First-principles data

PET-MAD, anharmonic (SCPH), at 300 K, on a structure that the potential relaxed and DFT didn't predicts that ScAlN2 [Pna21, #33] (temperature: 300) has a V(300 K) from SCPH with an ML potential of 12.28 Å3/atom and a vibrational entropy at 300 K from SCPH with a machine-learning potential of 54.0 J/(mol K).

PET-MAD, anharmonic (SCPH), at 300 K, on a structure that the potential relaxed and DFT didn't gives Sc3SnO [P4/mbm, #127] (temperature: 300) a V(300 K) from SCPH with an ML potential of 17.63 Å3/atom and a vibrational entropy at 300 K from SCPH with a machine-learning potential of 140.0 J/(mol K).

PET-MAD, anharmonic (SCPH), at 300 K, on a structure that the potential relaxed and DFT didn't gives ZrTi2 [C2/m, #12] (temperature: 300) a V(300 K) from SCPH with an ML potential of 19.64 Å3/atom and a vibrational entropy at 300 K from SCPH with a machine-learning potential of 106.8 J/(mol K).

PET-MAD, anharmonic (SCPH), at 300 K, on a structure that the potential relaxed and DFT didn't predicts that YAl3B4O12 [R32, #155] (temperature: 300) has a V(300 K) from SCPH with an ML potential of 9.08 Å3/atom and a vibrational entropy at 300 K from SCPH with a machine-learning potential of 232 J/(mol K). In experiments on it, the volume is 9.02 Å³/atom (diffraction).

PET-OMAD, anharmonic (SCPH), at 300 K, on a structure that the potential relaxed and DFT didn't gives Sr3Bi2As2 [Fdd2, #43] (temperature: 300) a V(300 K) from SCPH with an ML potential of 31.97 Å3/atom and a vibrational entropy at 300 K from SCPH with a machine-learning potential of 331.8 J/(mol K).

PET-OMat, anharmonic (SCPH), at 300 K, on a structure that the potential relaxed and DFT didn't predicts that TbCu2In [Fm-3m, #225] (temperature: 300) has a V(300 K) from SCPH with an ML potential of 18.56 Å3/atom and a vibrational entropy at 300 K from SCPH with a machine-learning potential of 171.6 J/(mol K). In experiments on it, the volume is 18.10 Å³/atom (diffraction).

PET-MAD, anharmonic (SCPH), at 300 K, on a structure that the potential relaxed and DFT didn't gives KBa2SrTi2Ta2O12 [P-4m2] (temperature: 300) a V(300 K) from SCPH with an ML potential of 12.97 Å3/atom and a vibrational entropy at 300 K from SCPH with a machine-learning potential of 432 J/(mol K).

PET-OMat, anharmonic (SCPH), at 300 K, on a structure that the potential relaxed and DFT didn't predicts that MnO [Fm-3m] (temperature: 300) has a V(300 K) from SCPH with an ML potential of 11.67 Å3/atom and a vibrational entropy at 300 K from SCPH with a machine-learning potential of 46.0 J/(mol K). In experiments on MnO (P63mc), the volume is 13.26 Å³/atom (diffraction). In experiments on MnO (manganosite, Fm-3m), the standard entropy is 59.71 J/(mol K) (298 K).